According to r2SCANh, β-magnesium molybdate (+3% axial strain in the [100] direction) has a computed Eg^dir of 5.063 eV. As measured, MgMoO4 (C2/m) has an optical gap of 4.97 eV (the energy at which the edge's Urbach tails converge, from 100 to 500 K, by optical absorption, on a single crystal).
At the GW (G0W0@r2SCAN) level, BaSr5Si2O10 (Fmm2) shows a computed Eg^dir of 5.658 eV.
At the AM05 level, LaSeO3F (P2_1/m) shows a computed Eg^dir of 4.430 eV.
At the r2SCAN level, LaTlS2 (R-3m) (keeping the LaTlSe2 lattice) shows a computed Eg^dir of 3.007 eV.
At the DD-PBE0 level, xenon difluoride (I4/mmm) (uniaxial ε_[001] = +1.5%, ε⊥ = 0) shows a computed Eg^dir of 7.348 eV.
At the HSE06 level, C24H56BiI9N4 (P-1) (+3% axial strain in the [010] direction) shows a computed Eg^dir of 2.866 eV, a direction-averaged hole mass mh (harmonic mean) of 3.084 m₀ and a strain energy of -0.002 meV per atom. As measured, unstrained C24H56BiI9N4 (P-1) has an optical gap of 1.58 eV (absorption onset).
According to sX-LDA, Mg3CdO4 (Pmm2) has a computed Eg^dir of 3.465 eV.
At the r2SCAN+D3(BJ) level, B2PAs (P-4m2) (external pressure of 4 GPa) shows a computed Eg^dir of 1.455 eV.
At the GW (G0W0@r2SCAN) level, C18H10O2 (P2_1/c) shows a computed Eg^dir of 4.586 eV.
At the HSE06+D3 level, SnTeS4 (P2/m) (under +1.5% shear between [100] and [010]) shows a computed Eg^dir of 1.690 eV, a strain energy of 0.094 meV per atom and a shear component of the stress tensor of 0.078 GPa.
According to LDA, strontium gallium tantalate (I4/m) has a computed Eg^dir of 4.084 eV.
At the PBEsol0 level, GeSi7 (P-4m2) (biaxially strained by +1.5% in the (001) plane) shows a computed Eg^dir of 1.657 eV.
According to r2SCAN, Al3AsSb2 (P3m1) has a computed Eg^dir of 0.826 eV.
At the r2SCAN0 level, Ba3Sc4O9 (R3) (keeping the Ba3Lu4O9 lattice) shows a computed Eg^dir of 5.945 eV.
According to HSE06+D3, a free-standing 2D crystal of TeSe2 (C2) (1 ML) has a computed Eg^dir of 2.756 eV and a direction-averaged hole mass mh (harmonic mean) of 1.314 m₀.
According to LDA, h-MgO (P63/mmc) (at 2 GPa) has a computed Eg^dir of 3.432 eV. Experimentally, MgO (Fm-3m) at ambient pressure has a band gap of 7.8 eV.
At the DSH level, Sr2CdO3 (Imm2) (+0.8% biaxial strain in the (001) plane) shows a computed Eg^dir of 4.306 eV.
According to HSE06, KAg2SbCl6 (R-3) has a computed Eg^dir of 4.183 eV.
At the r2SCAN+rVV10 level, the (010) surface of SnSi3 (Imm2) (19.8 Å film, hydrogen-capped) shows a computed Eg^dir of 0.426 eV.
At the MS-PBEl level, Al4AsSb3 (Amm2) shows a computed Eg^dir of 0.861 eV.
At the HSE06 level, C40 tungsten disilicide (biaxially strained by +2% in the (10-10) plane) shows a computed Eg^dir of 0.988 eV.
At the GW (G0W0@PBEsol) level, BaSnTi2O6 (Cm) shows a computed Eg^dir of 3.585 eV.
At the rev-vdW-DF2 level, Rb4GaBr5 (I4) (on the lattice of K4GaBr5) shows a computed Eg^dir of 3.415 eV.
According to HSE06, Ga2PSb (Pmc2_1) has a computed Eg^dir of 0.853 eV.